Calculated properties

We ran r2SCAN+rVV10 on SrCoP (space group P4/nmm) and found that its volume is 21.6 A^3/atom.

When IrRb2CsCl6 (space group Pmmn, orthorhombic) is calculated with r2SCAN+rVV10, the volume is 33.5 A^3/atom.

We ran r2SCAN+U on Cr5(PO4)4 (space group P-1) and found that its volume is 12.0 A^3/atom.

When Pd2BaP (space group I41/amd, tetragonal) is calculated with r2SCAN+rVV10, the volume is 25.5 A^3/atom.

When B1 indium monoselenide is calculated with DFT-PBEsol, the volume is 24.3 A^3/atom.

In the lab, unstrained C (R-3m) shows a volume of 8.74 Å³/atom (diffraction). We ran r2SCAN+rVV10 on 3R graphite (carbon) ([0001] axis strained uniaxially by -1%) and found that its volume is 8.6 A^3/atom.

We ran PET-OMAD-S (machine-learned potential) on GaAlZnSe4 (space group I-4, tetragonal) and found that its volume is 23.5 A^3/atom.

We ran WC on ScLa2Cs3S6 (space group Cm, monoclinic) and found that its volume is 29.4 A^3/atom.

We ran DFT-PBEsol on ordered Ba0.5Ca0.5VNiSb2 (space group C222, orthorhombic) and found that its volume is 22.6 A^3/atom.

We ran r2SCAN+rVV10 on a statistically disordered mixed crystal of Cd0.625Ag0.375S (space group P63mc, hexagonal) and found that its volume is 24.0 A^3/atom.

We ran PET-OMat-S (machine-learned potential) on Mg2Cd4Se5Te (space group Cm, monoclinic) and found that its volume is 30.0 A^3/atom.

We ran DFT (r2SCAN) on scandium(III) selenide (Sc2Se3) (space group Fddd, orthorhombic) and found that its volume is 24.2 A^3/atom.

When C10H12La2O16 (space group P21/c, monoclinic) is calculated with r2SCAN+rVV10, the volume is 9.9 A^3/atom.

We ran hybrid DFT (HSE06) on Sr3SeTe2 (space group Immm, orthorhombic) and found that its volume is 35.3 A^3/atom.

When InRh4Ba2Sb3 (space group P-4m2, tetragonal) is calculated with DFT (r2SCAN), the volume is 23.1 A^3/atom.

We ran DFT-PBEsol on Na2FeGeS4 (space group C2) (spins parallel) and found that its volume is 22.3 A^3/atom.